[r2SCAN+rVV10] tetragonal CaMnSn [P4/nmm, No. 129]: me* = 0.63 mₑ
[r2SCAN] trigonal InAuAgSn [P3m1, No. 156] (remark: without LO-TO splitting): highest-frequency Γ mode without LO–TO splitting = 162 cm^-1
[r2SCAN+rVV10] Ca4Bi2O [I4/mmm]: net spin moment = 0.00 μB per atom
[r2SCAN] tetragonal LiNi4ZnGe2 [P4/mmm, No. 123]: ρ_calc = 8.17 g/cm3, cohesive energy of the solid = 3.95 eV atom⁻¹, DOS at the Fermi level = 0.53 per eV per atom
[r2SCAN+D3(BJ)] monoclinic Sn2SSe3 [P2_1/m, No. 11], two-dimensional crystal, 1 monolayer: cleavage energy = 0.29 J/m^2
[PBE+D3(BJ)] rhombohedral Bi2Te2Se [R-3m, No. 166], two-dimensional crystal, 1 monolayer: cleavage energy = 0.44 J/m^2
[PBE] tetragonal Ca2ZnAs2 [I4/mmm, No. 139]: harmonic mean of the directional hole effective masses = 0.354 mₑ
[PBEsol] hexagonal LaCu2 [P6/mmm, No. 191], fixed LaGa2 cell: C13 = 23.71 GPa, C33 = 50.58 GPa, C44 = 5.13 GPa, νH = 0.430, polycrystalline longitudinal sound velocity = 2.788 km/s, vt (polycrystal) = 0.974 km/s
[r2SCAN] trigonal Ba3Mg4Cu11 [P-3m1, No. 164]: maximum local moment m_max = 0.07 μ_B, volume magnetization μ0M = 0.02 T, Fermi-level spin polarization magnitude = 4 %
[r2SCAN] cubic Fe3Ir [Fm-3m, No. 225]: E_form = -0.16 eV atom⁻¹
[HSEsol] Cs2BaSnI6 [P4/mmm]: E_form = -1.39 eV atom⁻¹
[GW (G₀W₀@PBE)] B3 aluminum antimonide, [110] axis strained by +3%, remaining dimensions unchanged: calculated direct gap Eg,dir = 1.955 eV [measured: unstrained AlSb (F-43m): smallest direct gap = 2.3 eV (300 K)]
[PBEsol] rock salt strontium oxide [Fm-3m, No. 225]: calculated band gap Eg = 3.20 eV [measured: band gap = 5.7 eV]
[r2SCAN] zircon-type scandium phosphate [I4_1/amd, No. 141], (110) surface plane, film thickness 9.4 Å: calculated band gap Eg = 4.60 eV [measured: bulk ScPO4 (I41/amd): band gap = 7.2 eV]
[WC] YTaO4 [Cmmm]: calculated band gap Eg = 2.61 eV [measured: YTaO4 (phase not stated): optical gap = 5.1 eV (absorbance spectrum)]
[r2SCAN, harmonic] tetragonal CsCu4S3 [P4/mmm, No. 123], element: Cu: lowest Γ-point optical phonon frequency (r2SCAN, negative if imaginary) = 50 cm^-1, highest zone-centre mode frequency from r²SCAN, neglecting LO–TO splitting = 285 cm^-1, r2SCAN minimum phonon frequency ω_min over cell-doubling modes (< 0 if imaginary) = 30 cm^-1, largest imaginary phonon frequency (r2SCAN, given as negative, 0 if none) = 0 cm^-1, maximum phonon energy ħω_max (r²SCAN) = 306 cm^-1, mean vibrational frequency from the r²SCAN functional = 143 cm^-1
[r2SCAN+rVV10] orthorhombic GaSCl [Pmn2_1, No. 31]: net spin moment = 0.00 μB per atom
[PBEsol] matlockite-type SrFCl [P4/nmm]: cell parameter a = 4.085 Å, lattice constant c = 6.909 Å, ρ_calc = 4.093 g/cm3, mean nearest-neighbour distance = 2.666 Å [measured: a = 4.11 Å (E0_1 type)]
[PBE] cubic manganese(III) fluoride [Pm-3m, No. 221]: calculated band gap Eg = 0.00 eV
[AM05] AlB2-type hafnium diboride, at a pressure of 2.5 GPa: DOS within ~0.2 eV of EF = 0.100 states/eV per atom
[PBE] tetragonal YbWO4 [I4_1/amd, No. 141]: atomic volume = 15.3 Å³/atom
[r2SCAN] rhombohedral cesium trifluoride [R-3m, No. 166]: maximum zone-center phonon frequency without the nonanalytic correction = 458 cm^-1, frequency of the most intense Raman mode in the 120–400 cm⁻¹ range = 151 cm^-1, absolute Raman efficiency of the dominant line in the 120–400 cm⁻¹ window = 449.9 10⁻⁹ per cm and steradian, total Raman dS/dΩ (non-LO modes, 120–400 cm⁻¹) = 449.9 10⁻⁹ per cm and steradian, area of the most intense Raman band in the 120–400 cm⁻¹ range as a percentage of the full-spectrum area = 24 %
[r2SCAN] monoclinic YRh2H6 [C2/m, No. 12]: incompressibility = 121 GPa
[r2SCAN] rhombohedral CdS2O6 [R-3, No. 148]: atomic volume = 14.5 Å³/atom